First-principles data

formula & symmetry & system & theory & result & experiment \\
\hline
BaIrIn2 & Cmcm & at 3 GPa & r²SCAN & volume per atom 24.8 Å³/atom & BaIrIn2 (Cmcm) at ambient pressure: volume 25.71 Å³/atom (diffraction) \\
SbBO$_{3}$ & No. 14 & - & r2SCAN+rVV10 & incompressibility K 35.0 GPa & - \\
Hf$_{2}$N$_{2}$Te & No. 71 & - & r²SCAN & incompressibility 124 GPa & - \\
Nb$_{6}$AgPd$_{3}$ & No. 38 & - & r²SCAN & incompressibility 179 GPa & - \\
Hf$_{2}$ZrPt$_{4}$Sb$_{4}$ & No. 121 & T/K = 300 & r²SCAN & a-axis lattice thermal conductivity 8.5 W m⁻¹ K⁻¹; lattice thermal conductivity κ$_{l}$ in the b direction 8.5 W m⁻¹ K⁻¹; κ$_{lat}$ (c axis) 7.7 W m⁻¹ K⁻¹ & - \\
HfFeRhTl & No. 216 & - & r2SCAN-L & computed E$_{gap}$ 0.00 eV & - \\
P$_{2}$O$_{3}$ & No. 14 & - & r2SCAN+rVV10 & calculated density 2.56 g/cm³; cohesive energy E$_{c}$ 4.78 eV/atom & P2O3 (monoclinic, P21/m): density 2.135 g/cm³; P4O6 (P21/m): cohesive energy 4393.7 kJ/mol, or 4.5538 eV per atom (enthalpy of atomisation at 298 K) \\
Sr$_{7}$Mn$_{4}$O$_{15}$ & No. 14 & T/K = 300 & r2SCAN+U & a-axis lattice thermal conductivity 1.6 W m⁻¹ K⁻¹; lattice thermal conductivity κ$_{l}$ in the b direction 1.7 W m⁻¹ K⁻¹; κ$_{lat}$ (c axis) 1.8 W m⁻¹ K⁻¹ & - \\